Calculated properties

We ran r2SCAN on cubic Ni₃PtN (space group Pm-3m) and found that its colour parameter L* is 76, its a* coordinate in CIELAB color space is 3, its b* is 7 and its colour coordinate C* (CIELAB) is 8. When orthorhombic Ba₂NiRh₂ (space group Immm) is calculated with r2SCAN, the mean atoms-in-molecules (AIM) basin volume for Ba is 25.8 Å3, the mean atoms-in-molecules (AIM) basin volume for Ni is 19.0 Å3 and the mean atoms-in-molecules (AIM) basin volume for Rh is 23.4 Å3. We ran optB86b-vdW on B19 TiPt (space group Pmma) and found that its local spin moment on Ti is 0.00 μB. We ran r2SCAN on BaAuAlSn2 (space group I4mm) and found that its stiffness coefficient c11 is 84.6 GPa, its stiffness coefficient c12 is 41.6 GPa, its stiffness coefficient c13 is 49.8 GPa, its stiffness coefficient c33 is 82.6 GPa, its stiffness coefficient c44 is 40.0 GPa and its stiffness coefficient c66 is 30.6 GPa. When Sc6PdGe2 (space group P-62m) is calculated with r2SCAN, the Bader partial charge averaged over Sc sites is 1.34 e, the Bader partial charge averaged over Pd sites is -3.21 e and the Bader partial charge averaged over Ge sites is -2.42 e. We ran r2SCAN on orthorhombic Eu₃Mg₅Ge₅ (space group Pnma) and found that its magnetization M is 1.62 μB per atom. We ran r2SCAN on Fe3CoPt2 (space group P2/m) (-1.2% biaxial strain in the (010) plane) and found that its DOS within ~0.2 eV of EF is 0.403 states/eV per atom, its near-EF spin polarization is -40.42 % and its largest atomic spin magnetic moment is 3.104 μB. When tetragonal Zr₂MnSi₂ (space group P4/mbm) is calculated with r2SCAN, the atomic volume is 17.1 A^3/atom. When monoclinic Zr₄TaN₇ (space group C2/m) is calculated with HSE06, the computed smallest direct gap is 1.09 eV, the computed band gap with SOC is 0.58 eV, the D_calc is 7.62 g/cm³ and the energy relative to competing phases is 35 meV atom⁻¹. When trigonal CaPd₂AgZn₂ (space group P-3m1) is calculated with r2SCAN, the frequency of the lowest Γ-point optical mode (negative values denote imaginary frequencies) is 67.93 cm⁻¹. We ran r2SCAN on tetragonal Y₂Rh₃PtGe₄ (space group P-4m2) and found that its real part of the relative permittivity at 633 nm is -4.3 and its ε2 at 633 nm is 13. When orthorhombic Sr₆In₅Al (space group Cmmm) is calculated with r2SCAN, the stiffness coefficient c11 is 66.9 GPa, the stiffness coefficient c12 is 1.6 GPa, the stiffness coefficient c13 is 24.4 GPa, the stiffness coefficient c22 is 67.3 GPa, the stiffness coefficient c23 is 24.4 GPa and the stiffness coefficient c33 is 45.0 GPa. When YInSe3 (space group R3m) is calculated with r2SCAN+rVV10, the electron density-of-states effective mass is 0.20 m_e, the conduction-band effective DOS at 300 K is 2.3e+18 cm^-3, the spacing of the two lowest CBs is 2.45 eV, the effective mass (holes) is 1.1 m_e, the density-of-states mass md* for holes is 2.3 m_e and the Nv at 300 K is 8.5e+19 cm^-3. When tetragonal ordered Hf₂Ge₀.₅Si₀.₅ (space group P4/mcc) is calculated with PBEsol, the atomic volume is 18.5 A^3/atom. When cubic tungsten(VI) sulfide (space group Pm-3m) (+1% strain along the [111] axis, no transverse cell relaxation) is calculated with r2SCAN, the strain-induced change in total energy is 0.997 meV atom⁻¹ and the applied uniaxial stress (σ > 0 for tension) is 1.365 GPa. When trigonal CsAgSnCl₆ (space group P312) is calculated with PBEsol, the frequency of the lowest Γ-point optical mode (negative values denote imaginary frequencies) is 21.18 cm⁻¹, the orientationally averaged electronic relative permittivity εr,∞ is 2.861 and the isotropically averaged refractive index n(λ → ∞) is 1.692. We ran r2SCAN with HSE06 band edges on Al vacancy in GaAl7O12 (space group R-3) (site 18f at 0.0 0.5 0.15) and found that its zero-phonon line for electron capture in charge state -2 is 4.06 eV, its lattice reorganization energy λ (e⁻ capture, initial q = -2) is 1.46 eV, its average phonon energy ⟨ħω⟩ for electron trapping at a defect of charge -2 is 81 meV, its lower bound on the Huang–Rhys factor S for electron capture in charge state -2 is 18.1, its classical barrier for nonradiative electron capture in the -2 charge state is 1.16 eV and its luminescence peak if a centre of charge -2 captures an electron radiatively is 2.60 eV. We ran r2SCAN+rVV10 on a-Al₀.₂₈Si₀.₂₇K₀.₂₅B₀.₂Ox (remark: a learned potential made the glass) and found that its longitudinal sound velocity vl is 4.87 km/s and its S-wave velocity is 2.78 km/s. We ran r2SCAN+U on orthorhombic Pu₂O(AsO₄)₂ (space group C222₁) and found that its mean atoms-in-molecules (AIM) basin volume for Pu is 16.1 Å3, its mean atoms-in-molecules (AIM) basin volume for As is 8.0 Å3 and its mean atoms-in-molecules (AIM) basin volume for O is 17.1 Å3. When tetragonal NiIr₃Ga₄ (space group I4/mmm) is calculated with r2SCAN, the compression modulus is 212 GPa. We ran r2SCAN on Te substituting for Sb (site 2 of 4) in Ga2Al3AsSb4 (space group P1) (1 in 12) and found that its lattice parameter along the a axis is 4.355 Å, its lattice parameter b is 6.041 Å, its unit-cell parameter c is 11.32 Å, its mean dopant–neighbour distance over the 4 closest atoms is 2.766 Å and its volume change per atom is 0.945 %. We ran r2SCAN+SOC on C2H6Cd (space group P21/c) and found that its hole-band spin splitting is 0.00 meV, its valence-band spin-splitting coefficient α is 0.00 eV Å, its CB spin splitting is 0.00 meV and its linear spin-splitting coefficient of the conduction band is 0.00 eV Å. We ran r2SCAN with HSE06 band edges on substitutional Se on the As site in cubic VRuAs (space group F-43m) (under the most favorable growth conditions for the defect) (remark: further charges may be stable) and found that its formation energy (EF = Eg/2) is 1.23 eV. When orthorhombic YPtZn₃ (space group Cmcm) is calculated with r2SCAN, the formation energy is -0.63 eV atom⁻¹. We ran r2SCAN+rVV10 on orthorhombic TaNbB (space group Cmcm) and found that its elastic shear modulus is 146 GPa and its Young's modulus of elasticity is 364 GPa. When Cu3AsSe3S (space group Cm) is calculated with r2SCAN, the magnetization M is 0.00 μB per atom. When hexagonal La₂Pd₆Ge₃ (space group P-62m) is calculated with r2SCAN, the per-atom electron population of the occupied La(5d) states is 2.0, the centre of gravity of the occupied La 5d states with respect to the Fermi energy is -2.61 eV, the per-atom electron population of the occupied La(4f) states is 0.2, the centre of gravity of the occupied La 4f states with respect to the Fermi energy is -2.06 eV, the per-atom electron population of the occupied Pd(4d) states is 9.3 and the centre of gravity of the occupied Pd 4d states with respect to the Fermi energy is -3.08 eV. When Mn6CN2 (space group P-31m) is calculated with r2SCAN (remark: metallic, and in good metals electrons carry most of the heat), the B/G ratio is 1.07, the vl is 5.79 km/s, the shear wave velocity is 3.73 km/s, the average speed of sound is 4.10 km/s, the Debye temperature is 549 K and the minimum lattice thermal conductivity κ_min is 1.5 W/m·K. When elpasolite K2NaScF6 (space group Fm-3m) is calculated with r2SCAN+rVV10, the atomic volume is 14.6 A^3/atom. In the lab, it shows a volume of 15.20 Å³/atom (diffraction). We ran PBEsol on trigonal La₃BiSe₂ (space group P-3m1) (at 1 gigapascals) and found that its atomic volume is 29.4 A^3/atom. We ran r2SCAN+U and HSE06 on orthorhombic potassium nickel phosphate (space group Pna2₁) and found that its highest polar LO phonon frequency is 1143 cm⁻¹. We ran optB88-vdW on monoclinic C₄H₈N₂O₃ (space group P2₁) (at 2 gigapascals) and found that its computed band-gap energy is 4.33 eV. In experiments on C4H8N2O3 (P21) at ambient pressure, the optical gap is 4.95 eV (powder, 300 K, optical absorption onset).